Calculated properties

Crystal	Space group	Case	experiment	Theory	Remark	Result
TaSi$_2$	Fddd	-	TaSi2 (P6222): Poisson's ratio 0.19 (295 K, resonant ultrasound), Debye temperature 465 K (calorimetric, low-temperature specific heat); TaSi2 (P6422): shear modulus 151 GPa (295 K, resonant ultrasound spectroscopy), Young's modulus 359 GPa (295 K, resonant ultrasound spectroscopy)	PET-OMat-S (machine-learned potential)	-	shear modulus (VRH average) 122.6 GPa; Young's modulus (Voigt–Reuss–Hill average) 299.4 GPa; Poisson's ratio (Hill) 0.221; longitudinal sound speed in the polycrystalline material 6.198 km s⁻¹; transverse acoustic velocity v$_T$ in polycrystalline form 3.708 km s⁻¹; elastic Debye temperature θ$_D$ 498.5 K
MnNb3O6	C2/m	-	-	r2SCAN+U	-	electron occupation of the 3d subshell per manganese atom 5.2; centre of gravity of the occupied Mn 3d states with respect to the top of the valence band -5.06 eV; electron occupation of the 4d subshell per niobium atom 3.1; centre of gravity of the occupied Nb 4d states with respect to the top of the valence band -5.11 eV; electron occupation of the 2p subshell per oxygen atom 4.9; centre of gravity of the occupied O 2p states with respect to the top of the valence band -6.23 eV
VTi$_5$N$_6$	C2/m	-	-	r2SCAN	-	elastic constant C$_{44}$ 217 GPa; elastic constant C$_{55}$ 211 GPa; elastic constant C$_{66}$ 195 GPa; elastic constant C$_{15}$ -23.2 GPa; elastic constant C$_{25}$ 21.8 GPa; elastic constant C$_{35}$ -1.6 GPa
HfZnN$_2$	R$\bar{3}$m	-	-	GAM	without LO-TO splitting	top zone-centre optical mode 594 cm-1
Zr2Pd3Cu	P4mm	-	-	r2SCAN	-	reflectance (λ = 450 nm) 43 %; reflectance (λ = 550 nm) 43 %; reflectance (λ = 633 nm) 38 %; reflectance (λ = 650 nm) 37 %
TaBiCa$_2$O$_6$	R$\bar{3}$	tin-on-bismuth substitution, 1 out of 4	-	PBEsol	-	computed largest energy gap near the Fermi level 0.786 eV; computed ε(lowest unoccupied) − ε(highest occupied) 0.000 eV
C$_7$H$_4$Cu$_2$N$_6$	P2$_1$2$_1$2$_1$	-	-	r2SCAN+rVV10	-	electron occupation of the 1s subshell per hydrogen atom 0.7; centre of gravity of the occupied H 1s states with respect to the top of the valence band -7.09 eV
Ca2BiAs	P4/mmm	-	-	r2SCAN+rVV10	-	unscreened plasma frequency 6.25 eV; rms electron group velocity at E$_F$ 10.1 ×10⁵ m/s; ρ$_0$ × λ 13.5 ×10⁻¹⁶ Ω m²; plasma frequency along the direction where it is lowest 2.25 eV; maximum plasma frequency 7.49 eV; ρλ along the most favorable axis 9.48 ×10⁻¹⁶ Ω m²